First-principles data

At the r2SCAN level, Ca4YO(BO3)3 [#8] shows an isochoric heat capacity (50 K) of 41 J/(mol K), an isochoric heat capacity (100 K) of 130 J/(mol K), an isochoric heat capacity (200 K) of 247 J/(mol K), an isochoric heat capacity (298 K) of 308 J/(mol K), an isochoric heat capacity (600 K) of 391 J/(mol K) and an isochoric heat capacity (1000 K) of 425 J/(mol K).
According to r2SCAN+U, CaMg6NiO8 [#123] has an isochoric heat capacity (50 K) of 13 J/(mol K), an isochoric heat capacity (100 K) of 90 J/(mol K), an isochoric heat capacity (200 K) of 237 J/(mol K), an isochoric heat capacity (298 K) of 307 J/(mol K), an isochoric heat capacity (600 K) of 373 J/(mol K) and an isochoric heat capacity (1000 K) of 389 J/(mol K).
According to r2SCAN+U+rVV10, C4H20MnN2O10S2 [#2] has an isochoric heat capacity (50 K) of 82 J/(mol K), an isochoric heat capacity (100 K) of 179 J/(mol K), an isochoric heat capacity (200 K) of 300 J/(mol K), an isochoric heat capacity (298 K) of 398 J/(mol K), an isochoric heat capacity (600 K) of 608 J/(mol K) and an isochoric heat capacity (1000 K) of 753 J/(mol K).
At the r2SCAN+rVV10 level, BaEr2Se4 [#62] shows an isochoric heat capacity (50 K) of 75.6 J/(mol K), an isochoric heat capacity (100 K) of 134.4 J/(mol K), an isochoric heat capacity (200 K) of 163.1 J/(mol K), an isochoric heat capacity (298 K) of 169.4 J/(mol K), an isochoric heat capacity (600 K) of 172.9 J/(mol K) and an isochoric heat capacity (1000 K) of 174.3 J/(mol K).
According to r2SCAN, monoclinic HfO2 has an isochoric heat capacity (50 K) of 7.8 J/(mol K), an isochoric heat capacity (100 K) of 22.2 J/(mol K), an isochoric heat capacity (200 K) of 44.1 J/(mol K), an isochoric heat capacity (298 K) of 56.4 J/(mol K), an isochoric heat capacity (600 K) of 69.0 J/(mol K) and an isochoric heat capacity (1000 K) of 72.6 J/(mol K). When HfO2 (P21/c) is measured, the heat capacity is 60.3 J/(mol K) (298.15 K, evaluated compilation).
According to r2SCAN, FePd5 [P-62m] has an isochoric heat capacity (50 K) of 48.0 J/(mol K), an isochoric heat capacity (100 K) of 104.4 J/(mol K), an isochoric heat capacity (200 K) of 135.6 J/(mol K), an isochoric heat capacity (298 K) of 143.4 J/(mol K), an isochoric heat capacity (600 K) of 148.2 J/(mol K) and an isochoric heat capacity (1000 K) of 148.8 J/(mol K).
At the r2SCAN+rVV10 level, Cs5As2Br12 [#166] shows an isochoric heat capacity (50 K) of 296 J/(mol K), an isochoric heat capacity (100 K) of 408 J/(mol K), an isochoric heat capacity (200 K) of 456 J/(mol K), an isochoric heat capacity (298 K) of 466 J/(mol K), an isochoric heat capacity (600 K) of 471 J/(mol K) and an isochoric heat capacity (1000 K) of 473 J/(mol K).
According to r2SCAN, trigonal V6C5 has an isochoric heat capacity (50 K) of 8 J/(mol K), an isochoric heat capacity (100 K) of 48 J/(mol K), an isochoric heat capacity (200 K) of 132 J/(mol K), an isochoric heat capacity (298 K) of 185 J/(mol K), an isochoric heat capacity (600 K) of 245 J/(mol K) and an isochoric heat capacity (1000 K) of 263 J/(mol K).
At the r2SCAN level, GaCrSe3 [#62] shows an isochoric heat capacity (50 K) of 35.0 J/(mol K), an isochoric heat capacity (100 K) of 76.5 J/(mol K), an isochoric heat capacity (200 K) of 108.0 J/(mol K), an isochoric heat capacity (298 K) of 116.5 J/(mol K), an isochoric heat capacity (600 K) of 122.5 J/(mol K) and an isochoric heat capacity (1000 K) of 124.0 J/(mol K).
At the r2SCAN level, BaB2S3O13 [Pnma] shows an isochoric heat capacity (50 K) of 55 J/(mol K), an isochoric heat capacity (100 K) of 114 J/(mol K), an isochoric heat capacity (200 K) of 205 J/(mol K), an isochoric heat capacity (298 K) of 274 J/(mol K), an isochoric heat capacity (600 K) of 390 J/(mol K) and an isochoric heat capacity (1000 K) of 439 J/(mol K).
According to r2SCAN+U, YMn3Al4O12 [#204] has an isochoric heat capacity (50 K) of 26 J/(mol K), an isochoric heat capacity (100 K) of 98 J/(mol K), an isochoric heat capacity (200 K) of 250 J/(mol K), an isochoric heat capacity (298 K) of 346 J/(mol K), an isochoric heat capacity (600 K) of 450 J/(mol K) and an isochoric heat capacity (1000 K) of 480 J/(mol K).
According to r2SCAN, CaTi3O7 [#62] has an isochoric heat capacity (50 K) of 25 J/(mol K), an isochoric heat capacity (100 K) of 78 J/(mol K), an isochoric heat capacity (200 K) of 158 J/(mol K), an isochoric heat capacity (298 K) of 201 J/(mol K), an isochoric heat capacity (600 K) of 250 J/(mol K) and an isochoric heat capacity (1000 K) of 265 J/(mol K).
According to r2SCAN+U, BiMnInO6 [#163] has an isochoric heat capacity (50 K) of 24.3 J/(mol K), an isochoric heat capacity (100 K) of 63.9 J/(mol K), an isochoric heat capacity (200 K) of 130.5 J/(mol K), an isochoric heat capacity (298 K) of 169.2 J/(mol K), an isochoric heat capacity (600 K) of 207.9 J/(mol K) and an isochoric heat capacity (1000 K) of 217.8 J/(mol K).
According to r2SCAN, TiCu2 [Cmcm] has an isochoric heat capacity (50 K) of 15.9 J/(mol K), an isochoric heat capacity (100 K) of 43.8 J/(mol K), an isochoric heat capacity (200 K) of 64.2 J/(mol K), an isochoric heat capacity (298 K) of 69.6 J/(mol K), an isochoric heat capacity (600 K) of 73.5 J/(mol K) and an isochoric heat capacity (1000 K) of 74.4 J/(mol K).
At the r2SCAN+rVV10 level, rhombohedral Bi [R-3m] shows an isochoric heat capacity (50 K) of 17.4 J/(mol K), an isochoric heat capacity (100 K) of 22.5 J/(mol K), an isochoric heat capacity (200 K) of 24.3 J/(mol K), an isochoric heat capacity (298 K) of 24.6 J/(mol K), an isochoric heat capacity (600 K) of 24.9 J/(mol K) and an isochoric heat capacity (1000 K) of 24.9 J/(mol K). When it is measured, the heat capacity is 25.1 J/(mol K) (rhombohedral, 298 K).
According to r2SCAN+rVV10, KInBr3 [#147] has an isochoric heat capacity (50 K) of 71.5 J/(mol K), an isochoric heat capacity (100 K) of 103.0 J/(mol K), an isochoric heat capacity (200 K) of 118.5 J/(mol K), an isochoric heat capacity (298 K) of 121.5 J/(mol K), an isochoric heat capacity (600 K) of 124.0 J/(mol K) and an isochoric heat capacity (1000 K) of 124.5 J/(mol K).